{"compound": "tetragonal Ni₈Ru", "space_group": "I4/mmm, no. 139", "method": "DFT (LDA)", "highest magnetic moment on any atom [Bohr magnetons]": 0.72, "Js [T]": 0.57, "magnitude of the spin polarization at the Fermi level [%]": 28, "energy gain of the FM state over the most stable alternative spin configuration [meV per magnetic atom]": 11}
{"compound": "orthorhombic KMnC₄Sb", "space_group": "Immm, no. 71", "method": "DFT-r2SCAN", "highest magnetic moment on any atom [Bohr magnetons]": 4.20, "Js [T]": 0.00, "magnitude of the spin polarization at the Fermi level [%]": 0.00, "energy gain of the FM state over the most stable alternative spin configuration [meV per magnetic atom]": -190}
{"compound": "GeRu3O8", "space_group": "Immm", "method": "DFT-r2SCAN", "highest magnetic moment on any atom [Bohr magnetons]": 1.02, "Js [T]": 0.19, "magnitude of the spin polarization at the Fermi level [%]": 57}
{"compound": "trigonal FeGaGe₂", "space_group": "P-3m1, no. 164", "method": "DFT-r2SCAN", "remark": "the magnetic order is undecided", "highest magnetic moment on any atom [Bohr magnetons]": 2.71, "Js [T]": 0.35, "magnitude of the spin polarization at the Fermi level [%]": 38, "energy gain of the FM state over the most stable alternative spin configuration [meV per magnetic atom]": 0.0}
{"compound": "W3Co2Al", "space_group": "P2/c", "method": "DFT-r2SCAN", "remark": "the magnetic order is undecided", "highest magnetic moment on any atom [Bohr magnetons]": 2.10, "Js [T]": 0.32, "magnitude of the spin polarization at the Fermi level [%]": 23, "energy gain of the FM state over the most stable alternative spin configuration [meV per magnetic atom]": 0.0}
{"compound": "ScFe2Sn", "space_group": "I4/mmm", "method": "DFT-r2SCAN", "highest magnetic moment on any atom [Bohr magnetons]": 2.51, "Js [T]": 0.00, "magnitude of the spin polarization at the Fermi level [%]": 0.00, "energy gain of the FM state over the most stable alternative spin configuration [meV per magnetic atom]": -12.1}
{"compound": "cubic ZnNiAl₄O₈", "space_group": "F-43m, no. 216", "method": "r2SCAN+U", "highest magnetic moment on any atom [Bohr magnetons]": 1.68, "Js [T]": 0.00, "energy gain of the FM state over the most stable alternative spin configuration [meV per magnetic atom]": -2}
{"compound": "TiTa2NbFe8Sn4", "space_group": "P4/mmm", "method": "DFT-r2SCAN", "highest magnetic moment on any atom [Bohr magnetons]": 2.02, "Js [T]": 0.00, "magnitude of the spin polarization at the Fermi level [%]": 0.00}
{"compound": "monoclinic CsFeO₂", "space_group": "P2₁, no. 4", "method": "r2SCAN+U", "highest magnetic moment on any atom [Bohr magnetons]": 3.72, "Js [T]": 0.00, "energy gain of the FM state over the most stable alternative spin configuration [meV per magnetic atom]": -307, "expt.": "CsFeO2 (Pbca): ordered moment = 3.9 μB (for Fe, neutron powder diffraction)"}
{"compound": "BaTmCo4O7", "space_group": "P1", "method": "r2SCAN+U+rVV10", "remark": "4f moments left out; the magnetic order is undecided", "highest magnetic moment on any atom [Bohr magnetons]": 2.76, "Js [T]": 0.00, "energy gain of the FM state over the most stable alternative spin configuration [meV per magnetic atom]": -65}
{"compound": "Co2Pd", "space_group": "Pnma", "method": "DFT-r2SCAN", "highest magnetic moment on any atom [Bohr magnetons]": 2.13, "Js [T]": 1.31, "magnitude of the spin polarization at the Fermi level [%]": 70, "energy gain of the FM state over the most stable alternative spin configuration [meV per magnetic atom]": 165}
{"compound": "perovskite ErCrO₃", "method": "DFT-r2SCAN", "remark": "4f moments left out", "highest magnetic moment on any atom [Bohr magnetons]": 2.33, "Js [T]": 0.00, "energy gain of the FM state over the most stable alternative spin configuration [meV per magnetic atom]": -30, "expt.": "ordered moment = 5.2 μB (orthorhombic perovskite, for Er, neutron diffraction)"}
{"compound": "cubic Sc₃Si", "space_group": "Pm-3m, no. 221", "method": "DFT-r2SCAN", "highest magnetic moment on any atom [Bohr magnetons]": 0.60, "Js [T]": 0.36, "magnitude of the spin polarization at the Fermi level [%]": 43, "energy gain of the FM state over the most stable alternative spin configuration [meV per magnetic atom]": 34}
{"compound": "hexagonal RbFeO₂", "space_group": "P-62c, no. 190", "method": "DFT-r2SCAN", "highest magnetic moment on any atom [Bohr magnetons]": 3.51, "Js [T]": 0.00, "energy gain of the FM state over the most stable alternative spin configuration [meV per magnetic atom]": -416.3, "expt.": "RbFeO2 (Pbca): ordered moment = 3.925 μB (for Fe, neutron powder diffraction)"}
{"compound": "LuFeAl2", "space_group": "Cmcm", "method": "DFT-r2SCAN", "highest magnetic moment on any atom [Bohr magnetons]": 2.29, "Js [T]": 0.35, "magnitude of the spin polarization at the Fermi level [%]": 41, "energy gain of the FM state over the most stable alternative spin configuration [meV per magnetic atom]": 10}
{"compound": "tetragonal Cr₅CoGa₃", "space_group": "I4mm, no. 107", "method": "DFT-r2SCAN", "remark": "the magnetic order is undecided", "highest magnetic moment on any atom [Bohr magnetons]": 2.93, "Js [T]": 0.00, "magnitude of the spin polarization at the Fermi level [%]": 0.00}
{"compound": "hexagonal Gd₅Pb₃", "space_group": "P6₃/mcm, no. 193", "method": "DFT-r2SCAN", "highest magnetic moment on any atom [Bohr magnetons]": 7.41, "Js [T]": 1.81, "magnitude of the spin polarization at the Fermi level [%]": 80, "energy gain of the FM state over the most stable alternative spin configuration [meV per magnetic atom]": 33}
{"compound": "cubic CuFeO₂", "space_group": "I2₁3, no. 199", "method": "r2SCAN+U", "highest magnetic moment on any atom [Bohr magnetons]": 3.75, "Js [T]": 0.00, "energy gain of the FM state over the most stable alternative spin configuration [meV per magnetic atom]": -169, "expt.": "CuFeO2 (delafosite, R-3m): ordered moment = 4.4 μB (for Fe); CuFeO2 (delafossite, rhombohedral, R-3m): saturation moment per atom = 1.25 μB (powder, in a saturating field, 8 K, pulsed-field magnetization)"}
{"compound": "hexagonal Ba₂NiNbO₆", "space_group": "P6₃mc, no. 186", "method": "r2SCAN+U", "highest magnetic moment on any atom [Bohr magnetons]": 1.67, "Js [T]": 0.09, "energy gain of the FM state over the most stable alternative spin configuration [meV per magnetic atom]": 127}
{"compound": "monoclinic LiCu₃Mn₅O₁₂", "space_group": "P2/m, no. 10", "method": "r2SCAN+U", "highest magnetic moment on any atom [Bohr magnetons]": 3.36, "Js [T]": 0.78, "energy gain of the FM state over the most stable alternative spin configuration [meV per magnetic atom]": -26}
{"compound": "monoclinic HfTi₃O₅", "space_group": "Pm, no. 6", "method": "r2SCAN+U", "highest magnetic moment on any atom [Bohr magnetons]": 1.17, "Js [T]": 0.00}
{"compound": "hexagonal YCoMnF₇", "space_group": "P6₃mc, no. 186", "method": "r2SCAN+U", "highest magnetic moment on any atom [Bohr magnetons]": 4.13, "Js [T]": 0.15, "energy gain of the FM state over the most stable alternative spin configuration [meV per magnetic atom]": -28}
{"compound": "triclinic RuMo₇(P₂O₇)₈", "space_group": "P-1, no. 2", "method": "r2SCAN+U", "remark": "the magnetic order is undecided", "highest magnetic moment on any atom [Bohr magnetons]": 1.15, "Js [T]": 0.09, "energy gain of the FM state over the most stable alternative spin configuration [meV per magnetic atom]": -1}
{"compound": "Pr2CuFeO6", "space_group": "P21/c", "method": "r2SCAN+U+rVV10", "remark": "4f moments left out", "highest magnetic moment on any atom [Bohr magnetons]": 3.76, "Js [T]": 0.30, "energy gain of the FM state over the most stable alternative spin configuration [meV per magnetic atom]": -218}
{"compound": "cubic NiMn₂S₄", "space_group": "Fd-3m, no. 227", "method": "DFT-r2SCAN", "highest magnetic moment on any atom [Bohr magnetons]": 3.59, "Js [T]": 0.59, "magnitude of the spin polarization at the Fermi level [%]": 100, "energy gain of the FM state over the most stable alternative spin configuration [meV per magnetic atom]": 68}
{"compound": "cubic V₄SiTe₄S₄", "space_group": "F-43m, no. 216", "method": "DFT-r2SCAN", "remark": "the magnetic order is undecided", "highest magnetic moment on any atom [Bohr magnetons]": 1.38, "Js [T]": 0.00}
{"compound": "triclinic Bi₂CoSnO₆", "space_group": "P-1, no. 2", "method": "r2SCAN+U+rVV10", "highest magnetic moment on any atom [Bohr magnetons]": 2.52, "Js [T]": 0.00, "energy gain of the FM state over the most stable alternative spin configuration [meV per magnetic atom]": -5.4}
{"compound": "monoclinic K₃NaRu₂O₈", "space_group": "C2/c, no. 15", "method": "DFT-r2SCAN", "highest magnetic moment on any atom [Bohr magnetons]": 0.79, "Js [T]": 0.00, "energy gain of the FM state over the most stable alternative spin configuration [meV per magnetic atom]": -7}
{"compound": "tetragonal CoBe₃", "space_group": "I4/mmm, no. 139", "method": "DFT-r2SCAN", "highest magnetic moment on any atom [Bohr magnetons]": 1.07, "Js [T]": 0.35, "magnitude of the spin polarization at the Fermi level [%]": 99, "energy gain of the FM state over the most stable alternative spin configuration [meV per magnetic atom]": 13}
{"compound": "cubic FeAlSb", "space_group": "F-43m, no. 216", "method": "r2SCAN+rVV10", "highest magnetic moment on any atom [Bohr magnetons]": 2.12}
{"compound": "orthorhombic NaFeO₃", "space_group": "Cmcm, no. 63", "method": "DFT-r2SCAN", "remark": "the magnetic order is undecided", "highest magnetic moment on any atom [Bohr magnetons]": 2.18, "Js [T]": 0.00, "energy gain of the FM state over the most stable alternative spin configuration [meV per magnetic atom]": -1}
{"compound": "hexagonal RuBe₂", "space_group": "P6₃/mmc, no. 194", "method": "DFT-r2SCAN", "remark": "the magnetic order is undecided", "highest magnetic moment on any atom [Bohr magnetons]": 0.35, "Js [T]": 0.14, "magnitude of the spin polarization at the Fermi level [%]": 17, "energy gain of the FM state over the most stable alternative spin configuration [meV per magnetic atom]": 2}